| Crystal | Space group | Case | Method | Remark | Result | measured |
|---|---|---|---|---|---|---|
| ScAl4N5 | No. 71 | (001)-plane biaxial strain: -3.6% | MGGAC | - | strong-absorption onset (α = 10 μm⁻¹) 4.666 eV; reflectance (589 nm) 16.12 %; real part of the complex refractive index at 589 nm 2.341; optical extinction coefficient at a wavelength of 589 nm 0.000; real part of the complex refractive index at 193 nm 2.490; optical extinction coefficient at a wavelength of 193 nm 0.597 | Al0.8Sc0.2N (wurtzite, P63mc): refractive index = 2.124 (film, at 1550 nm, in the basal plane, prism coupling) |
| CsTlTe | C2/m | - | r²SCAN+rVV10 | - | ⟨q_Bader⟩(Cs) 0.76 e; ⟨q_Bader⟩(Tl) 0.22 e; ⟨q_Bader⟩(Te) -0.98 e | - |
| La4Pt3Au | No. 25 | - | r2SCAN | - | PDOS(EF) of lanthanum 5d orbitals per eV per atom of La 0.99; PDOS(EF) of lanthanum 4f orbitals per eV per atom of La 0.10; PDOS(EF) of platinum 5d orbitals per eV per atom of Pt 0.12; PDOS(EF) of gold 5d orbitals per eV per atom of Au 0.054 | - |
| ErAsTe (101) surface | No. 62 | ErTe-terminated, with Te beneath | r2SCAN | 4f levels left out | half the trace of the surface stress tensor (tensile positive) 0.8 N/m | - |
| Sc2GaO4 | Immm | - | r2SCAN | - | maximum local magnetic moment 0.11 Bohr magnetons; magnetisation μ0M 0.00 T; min(E_non-FM) − EFM -5 meV per magnetic atom | - |
| Ni9GaB8 (001) surface | No. 63 | NSP calculation | r2SCAN | - | surface formation energy 2.08 J/m^2 | - |
| TaB3 | C2/m | - | r2SCAN | - | N(EF) including spin-orbit coupling 0.20 per eV per atom; SOC-corrected cohesive energy 6.99 eV atom⁻¹ | - |
| C12H14MoO3Si | P-1 | - | r²SCAN+rVV10 | - | E_above_hull 300 meV/atom; cohesive energy of the solid 4.92 eV atom⁻¹; calculated density 1.69 g cm⁻³ | - |
| CsDyS4 | No. 125 | oxygen replacing sulfur (O_{S}), under the most favorable growth conditions for the defect | r²SCAN+rVV10 with HSE06 band edges | further charges may be stable | formation energy in the 0 charge state with the Fermi level at the valence band maximum 1.86 eV; formation energy in the -2 charge state with the Fermi level at the valence band maximum 3.67 eV | - |
| Cu6SnWSe8 | F-43m | (110) surface, ending in half a plane of Cu4Se4 over Cu2SnWSe4, from the bulk band edges | r2SCAN | - | E_vac − E_CBM 4.55 eV | - |
| NaAu2PSe4 | No. 23 | - | r²SCAN+rVV10 | - | heat of formation -0.31 eV atom⁻¹ | - |
| Ba4Pt2ZnCuSb4 | No. 44 | [001] axis strained uniaxially by -1% | PET-OMat-S (machine-learned potential) | - | average volume per atom 30.7 A^3/atom | - |